First-principles data

With r2SCAN, we obtain for tetragonal Si2BAs [#122] (at a temperature of 300 K) a median mean free path (MFP) of heat-conducting phonons of 420 nm, a κ-weighted median phonon speed of 4.2 km/s and a median lifetime of heat-carrying phonons of 82 ps.
With r2SCAN+rVV10, we obtain for orthorhombic CeErTe3 [#63] an effective mass of electrons along the crystallographic a axis of 0.34 mₑ, an effective electron mass in the c direction of 0.77 mₑ and a me* along b of 0.89 mₑ.
With r2SCAN+rVV10, we obtain for Ag6BrCl5 [P3m1] a cell volume per atom of 24.8 Å3/atom.
With r2SCAN+rVV10 shifted to the HSE06 gap, we obtain for monoclinic K3Bi2NpTe6 [#12] a refractive index along c* at a wavelength of 589 nm of 2.92, a refractive index along the b axis at 589 nm of 3.34 and a na(589 nm) of 3.34.
Calculations on tetragonal La2IrPd3Si4 [#115] with r2SCAN yield a cell volume per atom of 18.1 Å3/atom.
Calculations on V2AlC MAX phase (at a temperature of 300 K) with r2SCAN yield a median vg of heat-carrying phonons along the κ_max direction of 2.5 km/s and a median relaxation time of heat-carrying phonons along the highest-κ direction of 24 ps.
With HSE06, we obtain for monoclinic Na3Ac2USe6 [#12] a calculated direct gap Eg^dir of 1.11 eV.
With r2SCAN, we obtain for hexagonal La2PdSi3 [#191] a shear modulus G of 61.7 GPa, an E-modulus of 152 GPa, a negative ratio of transverse to axial strain of 0.23, a mass density of 5.88 g/cc, a bulk modulus (K) of 94.0 GPa and a universal anisotropy index A^U of 0.14.
Calculations on tetragonal Sc2Mg2Pt [#139] with r2SCAN yield a net magnetization of 0.00 μB per atom.
Calculations on the 193Ir Mössbauer spectrum of La2Ir4ZnSn3 [P-4m2] with r2SCAN yield an average isomer shift relative to Ir metal of -0.11 mm/s.
Calculations on AgPdSnSe4 [Imma] with r2SCAN yield a NN Pd–Se separation of 2.55 Å, a NN Ag–Se separation of 2.56 Å and a NN Sn–Se separation of 2.67 Å.
Calculations on Cl substituting for S (next to 2 Hf and 1 Zr) in a sheet of HfZrTiS6 (8.33% Cl) with PBEsol (remark: doubtful) yield a net spin magnetic moment per cell of 0.333 μB and a maximum local spin moment of 0.108 μB.
With HSE06+D3, we obtain for orthorhombic Li2SnSeS2 [#36] a calculated band gap of 3.24 eV.
Calculations on orthorhombic ScSe3 [#63] with vdW-DF-cx yield an exfoliation energy of 26.2 meV Å⁻², a monolayer ionization potential of 5.21 eV, an isolated-layer net areal moment density m/A of 0 μB per nm², a calculated bandgap difference ΔEg (isolated layer minus bulk crystal) of 0.00 eV and a work function difference ΔΦ between the two faces of a free-standing layer of 0.00 eV.
Calculations on orthorhombic Cs2HgClBr3 [#71] ((100) in-plane biaxial strain of +0.5%) with r2SCAN yield a lowest zone-center optical phonon frequency (negative if imaginary) of 31.01 cm-1, an average ε∞ of 3.351 and a directionally averaged long-wavelength refractive index of 1.831.
With r2SCAN, we obtain for HgPb2Sn2Te5 [Imm2] a mass density of 7.625 g/cc, an average nearest-neighbor distance of 3.153 Å, a length of lattice vector a of 4.506 Å, a b-axis lattice constant of 6.373 Å, a unit-cell parameter c of 22.61 Å and an avg. NN distance at the Hg site (6 neighbors) of 3.156 Å.
With r2SCAN, we obtain for rhombohedral Mg3Co7B2 [#166] a mean Bader charge on magnesium atoms of 1.60 e, a mean Bader charge on cobalt atoms of -0.53 e and a mean Bader charge on boron atoms of -0.55 e.
With r2SCAN, we obtain for Sr2Rh3Ge5 [Ibam] a product of resistivity and electron mean free path along the least favourable axis of 33.2 ×10⁻¹⁶ Ω m².
Calculations on a gallium fluoride (11-20)/SrMg2As2 (10-11) stack with r2SCAN+rVV10 yield a work per unit area to separate the interface into two free surfaces of 0.89 J/m^2, a shortest distance across the interface of 1.90 Å and an interface dipole potential of 2.47 eV.
With r2SCAN+U, we obtain for the (111) double perovskite Ba2NiMoO6 surface (terminated by a half layer of Ni over BaO3) a γ_surf of 1.05 J/m^2.
With r2SCAN+U+rVV10, we obtain for monoclinic FeTe2O5Cl [#14] a cell volume per atom of 16.0 Å3/atom. Experimentally, FeTe2O5Cl (P21/c) has a volume of 16.14 Å³/atom (291 K, diffraction).
With BLYP, we obtain for EuIrGe3 [I4mm] (remark: in its own antiferromagnetic order) a net magnetization of 0.00 μB per atom. In experiments on it, the saturation moment per atom is 1.4 μB (single crystal, in a saturating field, high-field magnetization).
With r2SCAN, we obtain for tetragonal NiPd12In3 [#123] an In 5p orbital occupancy per atom of 1.9 and an occupied In 5p band center relative to the Fermi level of -3.65 eV.
Calculations on monoclinic NiPt2Sn4 [#12] with r2SCAN yield a real part of the dielectric constant at a wavelength of 633 nm of -6.2 and an optical dielectric constant (imaginary part, 633 nm) of 21.
Calculations on Rb4CaNp3O12 [Im-3m] with r2SCAN yield an energy above the convex hull of 0.0 meV/atom, a cohesive energy per atom of 5.51 eV atom⁻¹, a mass density of 6.67 g/cc and a formation energy E_f calculated with spin–orbit coupling (SOC) of -2.935 eV atom⁻¹.
Calculations on tetragonal Pt5ZnP [#123] with PBEsol with spin–orbit coupling yield an a-axis resistivity at 300 K of 25 μΩ cm and a resistivity parallel to c at 300 K of 31 μΩ cm.
With r2SCAN, we obtain for orthorhombic Li4GeO4 [#63] (at a temperature of 600 K) an a-axis lattice thermal conductivity of a single 100 nm grain of 4.0 W m⁻¹ K⁻¹, an intragranular κ_lat along the b axis (grain size 100 nm) of 3.6 W m⁻¹ K⁻¹ and a lattice thermal conductivity along the c axis within a single 100 nm grain of 4.8 W m⁻¹ K⁻¹.
Calculations on orthorhombic Ca3AuN [#62] with r2SCAN yield a mass density of 4.96 g/cc, an energy above the lowest-energy combination of other phases of 30 meV/atom, a cohesive energy per atom of 3.74 eV atom⁻¹ and a density of states at the Fermi energy of 0.53 per eV per atom.
Calculations on tetragonal CaVF4 [#109] with HSE06 yield a maximum absolute site-projected moment within V spheres of 2.28 μB.
Calculations on orthorhombic YScInN3 [#44] with HSE06 yield a calculated minimum direct band gap of 2.746 eV.
Calculations on monoclinic CsRuSe2 [#15] with r2SCAN+rVV10 yield a cell volume per atom of 31.0 Å3/atom.
Calculations on c-BN (001) with a Sc3Si5 overlayer with r2SCAN with HSE06 band edges (remark: this method failed its lab check) yield an electron injection barrier of 3.10 eV and a hole injection barrier of 2.68 eV.